DFT results

crystal  symmetry  case  lab value  method  formation energy [eV atom⁻¹]
Zr3Ga7  C2/m  -  -  r²SCAN  -0.56
La-Y-Pt-Sn compound LaYPt₄Sn₂  #187  -  -  r²SCAN  -1.04
cobalt zirconium germanide (Co₂ZrGe)  #225  -  -  r²SCAN  -0.42
CaDy3Ni6P6O2  P4mm  -  -  r²SCAN  -1.51
rubidium potassium zinc fluoride (Rb₃K₃ZnF₈)  #166  -  -  r²SCAN  -2.85
B2 RhGa  #221  -  formation enthalpy -146 kJ/mol (by direct synthesis calorimetry)  r²SCAN0  -1.02
Hg₄STe₂Se  #8  -  -  GGA-PBEsol  -0.15
RbTiO(PO4)  Pna21  -  -  BLYP  -2.66
Li₃Cl₂At  #44  -  -  rev-vdW-DF2  -1.70
Sc5GeSe5  C2/m  -  -  r²SCAN+SOC  -1.80
GGG (gadolinium gallium garnet)  -  -  -  RPBE  -2.32
La₆Sn₂ON  #225  -  -  WC  -1.35
TiV2CN2  I4mm  -  -  TM  -1.15
PtAsS  #60  -  -  HSE06+D3  -0.46
ZnGa₂Se₂S₂  #111  superlattice, 2/2 stacking  -  PET-OMAD-S (machine-learned potential)  -0.67
Sr2CuGa7  P-4m2  -  -  r²SCAN  -0.45